- ordered Zr0.5Ti2.5Co2 (P4/mmm): r²SCAN relative change in magnetic moment per unit volumetric strain, (dM/M)/(dV/V) 1.86, hydrostatic bulk modulus 138 GPa
- Y2Co3NiGe4 (P-4m2): r²SCAN relative change in magnetic moment per unit volumetric strain, (dM/M)/(dV/V) 2.30, hydrostatic bulk modulus 135 GPa
- Ca2FeNi3As4 (P-4m2): r²SCAN relative change in magnetic moment per unit volumetric strain, (dM/M)/(dV/V) 0.71, hydrostatic bulk modulus 102 GPa
- EuGe2Zn2 (I4/mmm): r²SCAN relative change in magnetic moment per unit volumetric strain, (dM/M)/(dV/V) -0.03, hydrostatic bulk modulus 66.6 GPa
- Cu2OTi3 (P4_132): r²SCAN relative change in magnetic moment per unit volumetric strain, (dM/M)/(dV/V) 3.49, hydrostatic bulk modulus 163 GPa
- CaCo5Zn7 (Imm2): r²SCAN relative change in magnetic moment per unit volumetric strain, (dM/M)/(dV/V) 0.65, hydrostatic bulk modulus 111 GPa
- Mn5S8Zn (F-43m): r²SCAN relative change in magnetic moment per unit volumetric strain, (dM/M)/(dV/V) 0.53, hydrostatic bulk modulus 75.6 GPa
- FeNb2S6 (C2/m): r2SCAN+rVV10 relative change in magnetic moment per unit volumetric strain, (dM/M)/(dV/V) 0.20, hydrostatic bulk modulus 33.6 GPa
- CoGeIrMn (F-43m): r²SCAN relative change in magnetic moment per unit volumetric strain, (dM/M)/(dV/V) 0.36, hydrostatic bulk modulus 215 GPa
- MnGe (P63/mmc): r²SCAN relative change in magnetic moment per unit volumetric strain, (dM/M)/(dV/V) 0.73, hydrostatic bulk modulus 91.9 GPa; vs experiment: MnGe (cubic B20, P213): bulk modulus 106 GPa (powder, neutron diffraction under pressure)
- AgCl2F4Pd (P-1): r²SCAN relative change in magnetic moment per unit volumetric strain, (dM/M)/(dV/V) 0.05, hydrostatic bulk modulus 31.8 GPa
- Ca3LaV4O12 (Pm): r2SCAN+U relative change in magnetic moment per unit volumetric strain, (dM/M)/(dV/V) 0.54, hydrostatic bulk modulus 191 GPa
- BaCo2N2 (I4/mcm): r²SCAN relative change in magnetic moment per unit volumetric strain, (dM/M)/(dV/V) 10.2, hydrostatic bulk modulus 75.7 GPa
- CoNiY3 (C2/m): r²SCAN relative change in magnetic moment per unit volumetric strain, (dM/M)/(dV/V) 1.87, hydrostatic bulk modulus 55.5 GPa
- InSc2Y (P4/mmm): r²SCAN relative change in magnetic moment per unit volumetric strain, (dM/M)/(dV/V) 0.54, hydrostatic bulk modulus 57.2 GPa
- AlV6Zn (Amm2): r²SCAN relative change in magnetic moment per unit volumetric strain, (dM/M)/(dV/V) 2.28, hydrostatic bulk modulus 136 GPa
- CuFe3Hf4 (P4/mmm): r²SCAN relative change in magnetic moment per unit volumetric strain, (dM/M)/(dV/V) 3.15, hydrostatic bulk modulus 142 GPa
- CoGaMn4N2 (P-6m2): r²SCAN relative change in magnetic moment per unit volumetric strain, (dM/M)/(dV/V) 0.98, hydrostatic bulk modulus 104 GPa
- Sr3IrN3 (P63/m): r²SCAN relative change in magnetic moment per unit volumetric strain, (dM/M)/(dV/V) 1.29, hydrostatic bulk modulus 73.1 GPa
- SbSnV (Fddd): r²SCAN relative change in magnetic moment per unit volumetric strain, (dM/M)/(dV/V) 8.93, hydrostatic bulk modulus 72.3 GPa
- Ge6Mn4Zr (Fmm2): r²SCAN relative change in magnetic moment per unit volumetric strain, (dM/M)/(dV/V) 2.35, hydrostatic bulk modulus 97.8 GPa
- CMnPtSc2 (P4/mmm): r²SCAN relative change in magnetic moment per unit volumetric strain, (dM/M)/(dV/V) 0.80, hydrostatic bulk modulus 133 GPa
- C2SSnV4 (P-6m2): r²SCAN relative change in magnetic moment per unit volumetric strain, (dM/M)/(dV/V) 6.83, hydrostatic bulk modulus 163 GPa
- Mn2NiO6 (P-31m): r2SCAN+U relative change in magnetic moment per unit volumetric strain, (dM/M)/(dV/V) 0.59, hydrostatic bulk modulus 168 GPa
- Fe6RhV (P4/mmm): r²SCAN relative change in magnetic moment per unit volumetric strain, (dM/M)/(dV/V) 0.68, hydrostatic bulk modulus 179 GPa
- MgV6O5F19 (P1): r2SCAN+U+rVV10 relative change in magnetic moment per unit volumetric strain, (dM/M)/(dV/V) 0.09, hydrostatic bulk modulus 30.0 GPa
- Sc3TiZr (Amm2): r²SCAN relative change in magnetic moment per unit volumetric strain, (dM/M)/(dV/V) 2.48, hydrostatic bulk modulus 66.8 GPa
- HfZn2Zr2 (P4/mbm): r²SCAN relative change in magnetic moment per unit volumetric strain, (dM/M)/(dV/V) 12.5, hydrostatic bulk modulus 108 GPa
- CuEu2H4O12S2 (P2_1/c): r²SCAN relative change in magnetic moment per unit volumetric strain, (dM/M)/(dV/V) 0.00, hydrostatic bulk modulus 65.6 GPa
- LaNiO3 (Imma): r2SCAN+U relative change in magnetic moment per unit volumetric strain, (dM/M)/(dV/V) 1.39, hydrostatic bulk modulus 172 GPa; vs experiment: LaNiO3 (R-3c): bulk modulus 188 GPa (powder, room-temperature measurement)
- CoGaNbRh (F-43m): r²SCAN relative change in magnetic moment per unit volumetric strain, (dM/M)/(dV/V) 0.22, hydrostatic bulk modulus 208 GPa
- Ti2RhAuAl2 (P-6m2): r²SCAN relative change in magnetic moment per unit volumetric strain, (dM/M)/(dV/V) 2.29, hydrostatic bulk modulus 146 GPa